Simulation summary

Formula, Space group, System, Functional, Remark, Result, experiment
YRhGe, P-62m, -, r2SCAN, -, interband part of Im ε(ω) at a photon energy of 0.5 eV 19; interband part of Im ε(ω) at a photon energy of 0.75 eV 22; interband part of Im ε(ω) at a photon energy of 1 eV 33; interband part of Im ε(ω) at a photon energy of 1.25 eV 27; interband part of Im ε(ω) at a photon energy of 1.5 eV 18; interband part of Im ε(ω) at a photon energy of 2 eV 12, -
orthorhombic Sc₂AlTe(010) surface, Cmcm, -, r2SCAN, -, γ_surf 0.22 J/m2, -
Ruddlesden–Popper Sr₃Zr₂O₇, Cmc2₁, -, HSE06, -, calculated VBM–CBM gap 5.35 eV, -
Ag2CdSnS4, Pm, -, r2SCAN+rVV10, -, DOS(E_F) 0.014 per eV per atom, -
tetragonal Hf₃Ge₂, P4/mbm, pressure: 10 GPa, HSE03, -, calculated VBM–CBM gap 0.00 eV, "Hf3Ge2 (P4/mbm) at ambient pressure: band gap = 0 eV (metallic, no gap)"
tetragonal Ca₂RhAgC, P4/mmm, -, r2SCAN, -, EFG V_zz (Ca) -5.45 ×10²¹ V/m²; quadrupole asymmetry parameter for calcium 0.33; unsigned quadrupole coupling constant (QCC) of Ca 5.38 MHz; highest Ca NQR frequency 1.14 MHz; EFG V_zz (Rh) -26.2 ×10²¹ V/m²; quadrupole asymmetry parameter for rhodium 0.00, -
monoclinic CoGaNbS₄, Pm, -, r2SCAN+rVV10, -, net spin moment 0.00 Bohr magnetons per atom, -
rhombohedral LaCuO₂(11-20) grown on triclinic In₄Sn₃O₁₂(001), -, -, r2SCAN+rVV10 with HSE06 band edges, -, ΔE_v (LaCuO₂ relative to In₄Sn₃O₁₂) 1.97 eV; ΔE_c (LaCuO₂ relative to In₄Sn₃O₁₂) 3.01 eV, -
rhombohedral CuSiAsS, R3m, -, r2SCAN, -, elastic shear modulus 45.4 GPa; E-modulus 116 GPa; transverse contraction ratio 0.27; density 4.34 g/cm3; bulk modulus B 84.5 GPa; A^U 0.56, -
monoclinic Sc₅SbSe₄, C2/m, "Te_{Se} (site 1 of 2), site fraction 1/12", r2SCAN, -, N(E) within ~0.4 eV of E_F 0.566 states/eV per atom, -
tetragonal Sc₄RuIr, I422, pressure: 4 GPa, r2SCAN, -, N(E) within ~0.2 eV of E_F 0.895 states/eV per atom; shear modulus (VRH average) 32.43 GPa; E_VRH 89.30 GPa; C11 181.3 GPa; C12 111.6 GPa; C13 70.08 GPa, -
rhombohedral NaBiHf₂O₆, R3, uniaxial strain ε = +2% along [11-20], HSE06, -, calculated minimum direct band gap 4.493 eV, -
orthorhombic C₄H₆MnO₅, Pna2₁, -, r2SCAN+U+rVV10, -, elastic stiffness constant C11 47.5 GPa; elastic stiffness constant C12 19.2 GPa; elastic stiffness constant C13 21.2 GPa; elastic stiffness constant C22 39.5 GPa; elastic stiffness constant C23 36.0 GPa; elastic stiffness constant C33 40.1 GPa, -
cubic Y2O3, Ia-3, F on O's site next to N on O's site, PBE0, F_O–N_O(+5) may not be converged, (5+/3+) level relative to the valence band maximum 1.34 eV, -
tetragonal Mg₂HfFeRh₄, P4/mmm, -, r2SCAN, "metallic, and in good metals electrons carry most of the heat", Pugh's ductility index (B/G) 1.97; longitudinal acoustic velocity 5.44 km/s; shear-wave speed c_s 2.99 km/s; mean acoustic wave velocity 3.34 km/s; Θ_D 404 K; glass limit of κ_lat 1.1 W/mK, -
trigonal Ti₃MoGe₂, P-3m1, -, PET-OMat-S (machine-learned potential), -, C44 37.03 GPa; Voigt-Reuss-Hill Poisson ratio ν_VRH 0.344; polycrystalline longitudinal sound velocity 5.726 km/s; transverse sound velocity v_t of the polycrystalline aggregate 2.790 km/s; θ_D from the mean sound velocity 374.1 K, -
hexagonal Y₃PdIn₂Al₃, P-62m, -, SCAN, -, N(E) within ~0.2 eV of E_F 0.288 states/eV per atom, -
TbCd3, P63/mmc, -, r2SCAN, -, terbium 5d density of states at the Fermi energy per eV per terbium atom 1.17; cadmium 4d density of states at the Fermi energy per eV per cadmium atom 0.011, -
monolayer PtTe2 on TaSe2, -, -, r2SCAN+rVV10, -, work of separation without relaxation 0.330 J/m2; interfacial spacing 3.36 Å; work function Φ of the contact 5.64 eV; change in E_vac after adding the 2D layer -0.731 eV, -
trigonal BaHgNpBr₆, P312, -, r2SCAN+rVV10, -, shortest Np–Br bond length 2.78 Å; shortest Ba–Br bond length 3.22 Å; shortest Hg–Br bond length 3.47 Å, -
"a-O-La-Hf (18.2 at.% La and 18.2 at.% Hf, balance O)", -, "Oᵢ, site-averaged", HSE06, this method failed its lab check; a learned potential made the glass, (0/2−) level relative to the valence band maximum 1.75 eV; (0/2−) level's depth below the conduction band minimum 3.58 eV, -
tetragonal Rb₂CsNbSe₄, I-42m, -, SG4, -, lowest ω_opt(Γ) (< 0 if imaginary) 12.26 1/cm; mean electronic dielectric constant ε_∞ 3.300; polarization-averaged long-wavelength refractive index 1.817; birefringence n_∥ − n_⊥ relative to the optic axis -0.055, -
zircon-type ScPO4, I41/amd, -, r2SCAN, without LO-TO splitting, highest phonon wavenumber at q = 0 (without LO–TO splitting) 1081 1/cm, -
SrIr2Al5, Immm, neutral Al vacancy, r2SCAN with the RPA's correction, -, formation energy of a neutral Al vacancy including the random phase approximation correction 2.46 eV, -
orthorhombic Cd₄TeSe₃, Pmm2, -, r2SCAN+rVV10, -, volume 29.8 Å³ per atom, -
BaSrAu4Ag2Zn4, C2/m, at 1.5 GPa, PET-OMAD-S (machine-learned potential), -, lowest ω_opt(Γ) (< 0 if imaginary) 43.76 1/cm, -
orthorhombic Co₂Si, -, "Ge_{Co} (site 1 of 2), site fraction 1/16", HSE06, doubtful, substitution energy 0.67 eV, -
rhombohedral AgGaTe₂, R3m, -, r2SCAN+rVV10, -, interband part of Im ε(ω) at a photon energy of 3 eV 6.2; interband part of Im ε(ω) at a photon energy of 5 eV 11, -
triclinic C₁₅H₁₄BrN₃O₂S, P-1, -, r2SCAN+rVV10 shifted to the HSE06 gap, -, principal refractive index at 589 nm (39° from b) 1.68; real part of the refractive index at 589 nm with the electric field 35° off the a axis 1.98; principal index of refraction at λ = 589 nm with vibration direction 32° from c 2.33, -
cubic Cr₃W₅, Im-3m, -, PET-OMat-S (machine-learned potential), -, lowest ω_opt(Γ) (< 0 if imaginary) 103.8 1/cm, -
cubic Eu₃PbN, Pm-3m, -, r2SCAN+rVV10, -, mean Bader basin volume V_Bader of Eu 20.9 Å3; mean Bader basin volume V_Bader of Pb 47.4 Å3; mean Bader basin volume V_Bader of N 15.9 Å3, -
SbI2F6, P-1, -, r2SCAN+rVV10 shifted to the HSE06 gap, -, calculated offset of the absorption onset above the band gap 0.12 eV; threshold energy for direct absorption of 10 per micrometer 2.38 eV; absorption coefficient at 589 nm from direct transitions 0.23 per μm; theoretical maximum power conversion efficiency of a 0.5 μm thick solar cell from direct absorption 16.2 %, -